Computed values

CaAuAs [P6_3/mmc] | r2SCAN | density: 7.72 g/cm³ | energy above competing phases: -122 meV/atom | cohesive energy: 3.78 eV/atom | states at Fermi level: 0.03 per eV per atom
Ti5B2P [I4/mcm] | r2SCAN | resistivity times mean free path along worst axis: 32.4 ×10⁻¹⁶ Ω m²
KTlS [P21/m] | r²SCAN+rVV10 | hole mass (along b): 0.61 m_e | hole mass (at 2° from a): 1.0 m_e | hole mass (at 2° from the normal to the ab plane): 3.4 m_e
Y2AlVO6 [P2_1/c] | r²SCAN+U | highest phonon frequency: 722 cm-1 | mean phonon frequency: 377 cm-1 | Debye temperature of the mean phonon frequency: 724 K | widest phonon gap: 31 cm-1 | zero point energy: 70.2 meV/atom | isochoric specific heat at 298 K: 0.531 J/(g K)
Hf2ZrCo [Cmc2_1], [100] axis strained uniaxially by -1.6% | PET-MAD-S 1.6 (machine-learned potential) | energy relative to the unstrained cell: 2.131 meV/atom | uniaxial stress, positive in tension: -2.215 GPa
CoVS3 [P2_1/m] | r²SCAN+rVV10 | elastic constant (C44): 66.2 GPa | elastic constant (C55): 47.9 GPa | elastic constant (C66): 65.6 GPa | elastic constant (C15): 0.9 GPa | elastic constant (C25): -8.0 GPa | elastic constant (C35): -18.7 GPa
KAlB14 [Imma] | r²SCAN shifted to the HSE06 gap | onset of direct absorption at 1 per μm: 3.22 eV | calculated onset above band gap: 0.45 eV | onset of direct absorption at 10 per μm: 3.49 eV | direct absorption at 589 nm: 0.00 per μm | efficiency of an ideal solar cell 0.5 μm thick by direct absorption: 2.5 %
SnGeSi8 [Imm2], uniaxial [001] strain of +2%, laterally clamped | PBEsol (remark: doubtful: the gap is so narrow that the bands may be inverted) | hole mass (harmonic mean over directions): 0.180 m_e
ZnCuO2 [P4/mmm] | vdW-DF3-opt1 | density of states within about 0.4 eV of the Fermi level: 0.362 states/eV per atom | energy of mixing from ZnO and CuO in the Fm-3m structure: 0.162 meV/atom
ferroelectric orthorhombic HfO2, vacancy–F defect pair (V(Hf)–F(O)) | r2SCAN (remark: F_O–v_Hf(-5) may not be converged; F_O–v_Hf can rearrange into a lower defect) | transition level above valence band (-3/-5): 5.24 eV
BiThTe [P4/nmm] | r²SCAN+rVV10 | nearest neighbours (Bi–Bi): 3.18 Å | nearest neighbours (Th–Te): 3.29 Å
Sc5CuSe6S2 [R3m], (0001) plane strained biaxially by -0.5% | PBEsol | volume: 23 Å³/atom
hexagonal SrP(10-10)/hexagonal SrAs(10-10) heterointerface | r²SCAN+rVV10 with HSE06 band edges | valence offset (film less substrate): -0.261 eV | conduction offset (film less substrate): 0.303 eV
SeCl4 [C2/c] | LDA | volume: 24 Å³/atom [expt.: volume = 27.18 Å³/atom (diffraction)]
SrGa2PtO6 [R-3] | PBEsol | lowest optical phonon at the zone centre (negative if imaginary): 96.15 cm⁻¹ | onset of strong absorption (10 per μm): 4.180 eV | reflectance at 589 nm: 14.96 % | refractive index at 589 nm: 2.261 | extinction coefficient at 589 nm: 0.000 | refractive index at 193 nm: 1.169
P2TeS6 [R3] | r²SCAN+rVV10 and r²SCAN (remark: signs depend on the cell's orientation) | piezoelectric stress coefficient (e11): -0.06 C/m² | piezoelectric stress coefficient (e14): 0.22 C/m² | piezoelectric stress coefficient (e15): -0.10 C/m² | piezoelectric stress coefficient (e22): 1.01 C/m² | piezoelectric stress coefficient (e31): 0.01 C/m² | piezoelectric stress coefficient (e33): -0.07 C/m²
CaFeF5 [P2_1/c] | r²SCAN+U | mean on site force constant (Ca): 138 N/m | mean on site force constant (Fe): 354 N/m | mean on site force constant (F): 115 N/m
ZnAl3 [Pm-3m], spin-orbit: if heavy | anisotropic Eliashberg theory in r²SCAN | superconducting temperature by anisotropic Eliashberg theory in r2SCAN, with any correction for spin-orbit coupling: 1.3 K
La2O2Te [I4/mmm], Te on O's site | r²SCAN with HSE06 band edges | unpaired electrons (charge +2): 0.00 | unpaired electrons (charge +1): 1 | unpaired electrons (charge 0): 0.00
Ba2YCu4O8 (Y124) | r2SCAN | formation energy: -1.9 eV/atom
CsRbOsO2F4 [Cm], (001) plane strained biaxially by +3% | PBEsol (remark: without LO-TO splitting) | highest zone-center phonon: 928 cm-1
BaTi4O9 [Pmmn] | r2SCAN | strongest Raman line: 123 cm-1 | strongest Raman line percent of area: 19 | strongest Raman line efficiency: 1000 ×10⁻⁹ per cm per sr | total Raman efficiency: 5300 ×10⁻⁹ per cm per sr | mean electronic permittivity: 5.21
Sn2In2Te5 [P3m1], P3m1 order with 21% unlike pairs | r²SCAN+rVV10 | volume: 32 Å³/atom
Mg2CoZnCu2 [C2/m] | r2SCAN | formation energy: 0.0 eV/atom